Simulation summary

compound & symmetry & case & theory & computed band gap [eV] & experiment \\
\hline
Ta4MnRu & Pmmn, orthorhombic & - & OFR2 & 0.00 & - \\
Cu2TlAlS4 & I-4, tetragonal & - & HSEsol & 1.34 & - \\
AlB2-type YB2 & - & - & SCAN & 0.00 & band gap 0 eV (metallic, no gap) \\
TlGaSi2O6 & P1 & - & hybrid DFT (HSE06) & 5.05 & - \\
D8m W5Si3 & - & pressure: 3 GPa & r2SCAN+SOC & 0.00 & W5Si3 (I4/mcm) at ambient pressure: band gap 0 eV (a metal, no gap) \\
ordered W0.5Mo0.5PSb & Cm, monoclinic & - & DFT (PBEsol) & 0.00 & - \\
HgIrF6 & R-3, rhombohedral & - & hybrid DFT (HSE06) & 2.00 & - \\
KVS2O8 & C2/m, monoclinic & - & DFT (PBEsol) & 0.00 & - \\
zinc-blende MgSe & F-43m, cubic & (001)-plane biaxial strain: +0.8% & DFT (PBEsol) & 2.46 & unstrained MgSe (zincblende, F-43m): band gap 4.0 eV \\
Si2C3 & C2/m, monoclinic & - & evGW0@r2SCAN & 1.56 & - \\
Ni2Mn3W(PO4)6 & P1, triclinic & - & r2SCAN+U & 0.26 & - \\
HfNiSi3 & P2/m, monoclinic & (100)-plane biaxial strain: +1.6% & DFT (r2SCAN) & 0.00 & - \\